According to r2SCAN+rVV10 shifted to the HSE06 gap, C6H10ClNO (C2/c, no. 15) has a lowest photon energy with direct absorption coefficient α_dir ≥ 1 μm⁻¹ of 5.75 eV, a calculated energy difference ΔE (absorption onset minus band gap) of 0.24 eV, a lowest photon energy with direct absorption coefficient α_dir ≥ 10 μm⁻¹ of 5.87 eV, an α at 589 nm (direct transitions only) of 0.00 per μm and an ideal solar cell efficiency for a 0.5 μm thick absorber with direct absorption only of 0.0 %. At the hybrid DFT (HSE06) level, CaTlSeCl (R3m, no. 160) shows a calculated band-gap energy of 3.1 eV. At the r2SCAN+rVV10 level, CoGaSe3 (P21, no. 4) shows a formation enthalpy of -0.4 eV atom⁻¹. According to DFT (r2SCAN), Ti2Co2Pt (P4/mbm, no. 127) has a plasma energy of 2.81 eV, an rms electron group velocity at EF of 2.81 ×10⁵ m/s, a resistivity–mean free path product (ρλ) of 19.2 ×10⁻¹⁶ Ω m², a min. plasma freq. of 2.45 eV, a max. plasma freq. of 3.43 eV and a ρλ product along the best axis of 14.7 ×10⁻¹⁶ Ω m². At the BEEF-vdW level, alpha-hafnium shows a G (polycrystalline average) of 58.0 GPa, an orientation-averaged Young's modulus of 148 GPa, an aggregate Poisson's ratio of 0.279, an elastic modulus C11 of 189 GPa, an elastic modulus C12 of 74.2 GPa and an elastic modulus C13 of 69.7 GPa. Experimentally, it has a shear modulus of 55.8 GPa (hcp), a Young's modulus of 138 GPa (hcp), a Poisson's ratio of 0.26 (293 K), a C11 of 190.1 GPa (single crystal), a C12 of 77.2 GPa (hcp, single crystal, 298 K, contains 4.1 mass% Zr) and a C13 of 65.8 GPa (hcp, single crystal, 73 K, contains 4.1 mass% Zr). According to r2SCAN+U, CuZn2SeO6 (C2/c, no. 15) has a per-atom electron population of the occupied Cu(3d) states of 9.2, a centre of gravity of the occupied Cu 3d states with respect to the top of the valence band of -3.27 eV, a per-atom electron population of the occupied Zn(3d) states of 9.9, a centre of gravity of the occupied Zn 3d states with respect to the top of the valence band of -4.93 eV, a per-atom electron population of the occupied Se(4p) states of 1.4 and a centre of gravity of the occupied Se 4p states with respect to the top of the valence band of -7.15 eV. At the MS-B86bl level, HgSnAs2 (Cm) shows a DOS within ~0.2 eV of EF of 0.215 states/eV per atom and an average vF of 4.234 10⁵ m/s. According to r2SCAN+SOC, electrons in La4Ga2O9 (P21/c) has a largest ratio of power factor to scattering time at 300 K of 2.9 ×10¹⁰ W/(m K² s), a largest ratio of power factor to scattering time at 600 K of 8.4 ×10¹⁰ W/(m K² s) and a largest ratio of power factor to scattering time at 900 K of 13 ×10¹⁰ W/(m K² s). According to hybrid DFT (HSE06), Mo13O33 (P1, no. 1) has a calculated Eg^dir of 0.64 eV. According to r2SCAN+rVV10, Cu2GeTe3(010) deposited on rhombohedral CuAlO2(01-12) (remark: this method failed a lab check: work of separation) has a separation work of 0.66 J/m². According to DFT (r2SCAN), Y3ONSe2 (C2/m, no. 12) has a per-atom electron population of the occupied Se(4p) states of 4.8 and a centre of gravity of the occupied Se 4p states with respect to the top of the valence band of -1.84 eV. According to DFT (r2SCAN), InGaN2 (P3m1) (at 1.5 GPa) has a lowest optical phonon frequency at Γ (imaginary shown as negative) of 105.8 cm⁻¹, a lattice thermal conductivity (κxx + κyy + κzz)/3 at 300 K of 85.90 W/m·K, a lattice thermal conductivity κ⊥ (normal to c) at 300 K of 93.75 W/m·K, a κph ∥ c at 300 K of 70.21 W/m·K and a κl,avg (300 K, no isotope scattering) of 90.14 W/m·K. According to r2SCAN shifted to the HSE06 gap, KVSe2 (R-3m) has a calculated energy difference ΔE (absorption onset minus band gap) of 0.16 eV, a lowest photon energy with direct absorption coefficient α_dir ≥ 10 μm⁻¹ of 1.79 eV, an α at 589 nm (direct transitions only) of 19 per μm and an ideal solar cell efficiency for a 0.5 μm thick absorber with direct absorption only of 24.6 %. At the PET-OMat-S (machine-learned potential) level, NbW2Mo3Co7 (R3m) shows a formation enthalpy of 0.0 eV atom⁻¹. According to MS-B86bl, Hf_Zr (10-fold site) in Zr2CuSi4 (Cmcm, no. 63) (with 12.5% hafnium) has a DOS within ~0.4 eV of EF of 0.254 states/eV per atom. According to MACE-MPA-0 (machine-learned potential), Mg2TiCd (P4/mmm, no. 123) (remark: not the ground state) has a formation enthalpy of 0.0 eV atom⁻¹. At the DFT (r2SCAN) level, Hf2NiC (Cmcm, no. 63) shows a formation enthalpy of -0.8 eV atom⁻¹. At the DFT (r2SCAN) level, SrCaTi2Ge2O10 (P21) shows a magnitude of e²qQ/h at the Ca site of 4.19 MHz and a highest ν_NQR(Ca) of 0.897 MHz. According to DFT (r2SCAN), K2PbCdO4 (P2/m, no. 10) has a hole effective mass along the b axis of 1.0 m_e, a hole effective mass at 16° from [101] of 3.4 m_e and a hole effective mass at 10° from [10−1] of 8.8 m_e. At the DFT (PBEsol) level, YScAs2O8 (I-4m2) shows a static dielectric constant of 13. According to r2SCAN+U, Rb2PuO2F4 (C2/m, no. 12) has a modulus of the Pu atomic spin moment with SO coupling of 1.53 μ_B and a total spin magnetic moment with spin-orbit coupling of 1.87 μB per formula unit. At the DFT (r2SCAN) level, the 119Sn Mössbauer spectrum of Y4Ni3Sn (Pmm2) shows an isomeric shift of Sn referred to CaSnO3 or SnO2 of 1.79 mm/s, a ΔEQ(Sn) of -0.16 mm/s, a main component Vzz of the EFG tensor at Sn of 1.82 ×10²¹ V/m² and a tin electric field gradient (EFG) asymmetry parameter of 0.44. At the r2SCAN+rVV10 level, C10H16Ga2 (P21/c, no. 14) shows a hole mass 3° off the bc-plane normal of 1.7 m_e, a hole effective mass along the b axis of 13 m_e and a hole mass 3° off the c-axis of 16 m_e. According to DFT (r2SCAN), YbMo2Al4 (I4/mmm, no. 139) has a formation enthalpy of -0.4 eV atom⁻¹. According to hybrid DFT (HSE06), the (001) surface of NH4V(NH3)O(PO4) (P21) (ending in H over H, N and H, from the bulk band edges) has a surface IP of 4.8 eV. At the r2SCAN+rVV10 level, spinel Y2ZnSe4 (T = 600 K) shows a wavenumber below which vibrational modes carry 50% of the heat current of 32 cm⁻¹ and a wavenumber below which vibrational modes carry 90% of the heat current of 92 cm⁻¹. At the r2SCAN+SOC level, n-type carriers in La3(TeO6)(BO3) (P63, no. 173) shows a largest ratio of power factor to scattering time at 300 K of 3.6 ×10¹⁰ W/(m K² s), a largest ratio of power factor to scattering time at 600 K of 6.7 ×10¹⁰ W/(m K² s) and a largest ratio of power factor to scattering time at 900 K of 6.9 ×10¹⁰ W/(m K² s). According to DFT (r2SCAN), layered perovskite Na2La2Ti3O10 has a formation enthalpy of -3.3 eV atom⁻¹. At the HSE06+SOC level, n-type carriers in SrCaTe2 (R-3m, no. 166) shows a Seebeck coefficient S at T = 900 K and doping concentration 1e+18 cm⁻³ of -622 μV K⁻¹, a Seebeck coefficient S at T = 900 K and doping concentration 1e+19 cm⁻³ of -424 μV K⁻¹, a Seebeck coefficient S at T = 900 K and doping concentration 1e+20 cm⁻³ of -232 μV K⁻¹ and a Seebeck coefficient S at T = 900 K and doping concentration 1e+21 cm⁻³ of -81 μV K⁻¹. According to r2SCAN+U, Li2NiW2O8 (P-1, no. 2) has a 1D u_rms(Li) at 0 K of 0.085 angstrom, a 1D u_rms(Ni) at 0 K of 0.040 angstrom, a 1D u_rms(W) at 0 K of 0.027 angstrom and a 1D u_rms(O) at 0 K of 0.054 angstrom. According to DFT (r2SCAN), La2Mg3Ag (Pmm2, no. 25) has a reflectivity for light of wavelength 450 nm of 57 %, a reflectivity for light of wavelength 550 nm of 69 %, a reflectivity for light of wavelength 633 nm of 68 % and a reflectivity for light of wavelength 650 nm of 67 %. According to r2SCAN+U+rVV10, TlCrSn2Cl8 (P-1) has a CBM effective mass of 3.20 m_e.